Crystal; Symmetry; Case; Method; Remark; Result; observed
amorphous silicon magnesium lanthanum oxynitride (Si0.74Mg0.18La0.08O1.145N0.423); -; -; r2SCAN+rVV10; a learned potential made the glass; "mean Z*_La 3.91 e; mean Z*_Mg 2.09 e; mean Z*_N -2.16 e; mean Z*_O -1.85 e; mean Z*_Si 3.18 e"; -
gallium antimonide; -; +0.75% shear strain between [110] and [001]; PBEsol on HSE06 bands + SOC; -; "orientation-averaged electron mobility at room temperature 48690 cm² V⁻¹ s⁻¹; μh (300 K, directional average) 1193 cm² V⁻¹ s⁻¹"; "unstrained GaSb (F-43m): hole mobility 1000 cm²/(V s) (300 K, handbook's upper value for pure samples); unstrained GaSb (cubic, F-43m): electron mobility 5000 cm²/(V s) (300 K)"
Ag2HgSiS2Se2; C2; -; DFT-r2SCAN; -; "unit-cell parameter a 12.98 angstrom; lattice parameter b 5.691 angstrom; c-axis lattice parameter 5.731 angstrom; density 5.792 g/cc; mean distance to the closest neighbouring atom 2.329 angstrom; conventional unit cell angle β 115.5 deg"; -
SiNbO4; I-4m2; -; DFT-PBEsol; -; mean atomic volume 11 Å³/atom; -
LaTiSn3; P6_3/mmc, #194; -; DFT-r2SCAN; -; "Ti quadrupolar coupling constant CQ (absolute value) 21.8 MHz; highest zero-field quadrupole resonance frequency of the Ti nuclei 4.68 MHz; Vzz(Sn) 5.61 ×10²¹ V/m²; Sn-site field-gradient asymmetry parameter 0.91"; -
Ti3TaGa2C2; P3m1; Cl substituting for C (next to 6 Ti), 1 in 8; vdW-DF3-opt2; -; electronic density of states near the Fermi level (within about 0.4 eV) 0.399 states/eV per atom; -
Ta2PdSe6; C2/m, #12; -; r2SCAN+rVV10; -; calculated band gap in the presence of spin-orbit coupling 0.00 eV; band gap 0 eV (a metal, no gap)
YSc; Pmma; (100) surface, ending in YSc over YSc; DFT-r2SCAN; -; "sphere-integrated magnetisation of the outermost yttrium atoms 0.15 μB; sphere-integrated magnetisation of the outermost scandium atoms 0.25 μB"; -